Table 3. First electron affinity of some elements
Element	EA (eV)
potassium	0.50
calcium	0.025
scandium	0.18
titanium	0.076